DFT results

Tl2Co3ScF12 in C2/m was studied in r²SCAN+U, where its net magnetic moment equals 0.18 μB/atom. Within r²SCAN + SOC, Zr₂Cr₃Ru intermetallic in Cmcm is found to have a spin magnetisation of 0.28 T. Within r²SCAN, a neutral Hf-site vacancy in ordered Hf₀.₂₅Ti₀.₇₅N in Pm3̄m (hafnium-rich environment) is found to have a formation energy of 3.12 eV. Pr₃Sb₅O₁₂ in I4̄3m was studied in r²SCAN, where its electrons per atom (filled shells, Pr 5d) equals 1.2, its band centre from the valence band top (filled shells, Pr 5d) equals -3.14 eV, its electrons per atom (filled shells, Sb 5s) equals 1.5, its band centre from the valence band top (filled shells, Sb 5s) equals -6.03 eV, its electrons per atom (filled shells, Sb 5p) equals 1.6 and its band centre from the valence band top (filled shells, Sb 5p) equals -3.21 eV. Within LDA, MgMnPt2 in Pmmm is found to have a density of states within about 0.4 eV of the Fermi level of 0.446 states/eV per atom and a largest spin moment on one atom of 3.562 μB. Experiment gives KH2N (P21/m) a formation enthalpy of -28.25 kcal/mol (298 K). KH₂N in P2₁/m was studied in HSE06 (remark: doubtful: it includes the strain energy of another functional's geometry), where its formation energy equals -0.36 eV/atom. Fm-3m LiCl(100) on P-4m2 CdZnTe2(100) [zincblende (110)] was studied in r²SCAN+rVV10, where its work of separation equals 0.182 J/m², its shortest distance across equals 3.22 Å and its interface dipole equals 0.0518 eV. tantalum niobium gold carbide (Ta₄Nb₂Au₃C₃) in C2/c was studied in r²SCAN, where its electrons per atom (filled shells, Ta 5d) equals 3.9, its band centre from the Fermi level (filled shells, Ta 5d) equals -3.45 eV, its electrons per atom (filled shells, Nb 4d) equals 4.1, its band centre from the Fermi level (filled shells, Nb 4d) equals -3.23 eV, its electrons per atom (filled shells, Au 5d) equals 9.5 and its band centre from the Fermi level (filled shells, Au 5d) equals -4.89 eV. Within r²SCAN+rVV10, the (001) surface of PbSnS3 in Pnma (ending in S over Pb) is found to have an outer atoms move out from slab middle (S) of 0.02 Å. Within r²SCAN, SrNb2O6 in P21/c (at 300 K) is found to have a lattice thermal conductivity within one 100 nm grain (a) of 4.1 W/(m K), a lattice thermal conductivity within one 100 nm grain (b) of 2.7 W/(m K) and a lattice thermal conductivity within one 100 nm grain (c) of 2.7 W/(m K). PdAuIn₄ intermetallic in P4/mmm was studied in r²SCAN, where its mean Bader charge (Pd) equals -0.93 e, its mean Bader charge (Au) equals -1.12 e and its mean Bader charge (In) equals 0.51 e. Within r²SCAN, a neutral Hf self-interstitial in hafnium zirconium vanadium sulfide (HfZrVS₆) in R3 (supercell of 36 atoms) is found to have a density of states within about 0.4 eV of the Fermi level of 0.172 states/eV per atom, a spin polarisation near the Fermi level of 96.95 %, a net spin moment of the cell of 8 μB and a largest spin moment on one atom of 1.751 μB. Within r²SCAN, Sr₃Au₃Al intermetallic in C2/m is found to have a field gradient Vzz (Al) of 1.60 ×10²¹ V/m², a field gradient's asymmetry (Al) of 0.42, a quadrupole coupling size (Al) of 5.66 MHz and a highest NQR line (Al) of 1.64 MHz. NiTiTeO6 in P-31c was studied in r²SCAN+U shifted to the HSE06 gap, where its refractive index at long wavelengths equals 2.11, its electronic permittivity equals 4.45, its refractive index at 589 nm equals 2.17, its birefringence at long wavelengths equals 0.152, its birefringence at 589 nm equals 0.165 and its Abbe number equals 24. As measured, MgSiO3 (Pbca) has an electronic permittivity of 2.66 (along c, 60 K, polarised infrared reflectance). Within r²SCAN, high-pressure clinoenstatite (MgSiO₃) is found to have a band gap's slope at 300 K of -0.88 meV/K, a band gap's zero point shift of -800 meV, a band gap's shift at 300 K of -925 meV, a band gap's change from 0 to 300 K of -125 meV and a mean electronic permittivity of 2.80. GdYIr3Ga in R3m was studied in r²SCAN, where its calculated band gap equals 0.00 eV. Within r²SCAN+rVV10, sodium gallium telluride (NaGaTe₂) in I4/mcm is found to have a band centre from the valence band top (filled shells, Te 5p) of -2.06 eV. cesium thallium fluoride (Cs₄TlF₅) in I4 was studied in r²SCAN, where its mean Bader basin volume (Cs) equals 35.4 Å³, its mean Bader basin volume (Tl) equals 31.5 Å³ and its mean Bader basin volume (F) equals 17.5 Å³. Within PET-OMat-S+D3(BJ) (machine-learned potential), a neutral Tl-site vacancy in cesium thallium chloride (Cs₂TlCl₅) in I4mm (pure-element reservoirs, 32-atom supercell) is found to have a formation energy of 3.77 eV. Within HSE06 + SOC, holes in LaGaTeO6 in P-31c is found to have a highest power factor over relaxation time (300 K) of 18 ×10¹⁰ W/(m K² s), a highest power factor over relaxation time (600 K) of 22 ×10¹⁰ W/(m K² s) and a highest power factor over relaxation time (900 K) of 21 ×10¹⁰ W/(m K² s). WPd₄ intermetallic in R3̄m was studied in PET-OMat-S (machine-learned potential), where its elastic constant C44 equals 54.86 GPa, its Poisson's ratio (Hill average) equals 0.365, its longitudinal speed of sound in a polycrystal equals 4.435 km/s, its transverse speed of sound in a polycrystal equals 2.043 km/s and its elastic Debye temperature equals 275.4 K. Within r²SCAN, La₂SiO₄(CN₂) in P2₁/c (evaluated at temperature T = 300 K) is found to have a cubic forces at classical thermal displacements percent of harmonic of 15, a four phonon percent of heat carrying phonons scattering of 14 and a tunnelling percent of conductivity of 35. Within r²SCAN, Y3RhGa3Sn2 in P-62m is found to have a permittivity at 633 nm (ε1) of 12 and a permittivity at 633 nm (ε2) of 21. yttrium copper silicide (Y₃Cu₄Si₄) in Immm was studied in r²SCAN (remark: without LO-TO splitting), where its highest zone-center phonon frequency equals 402 cm-1.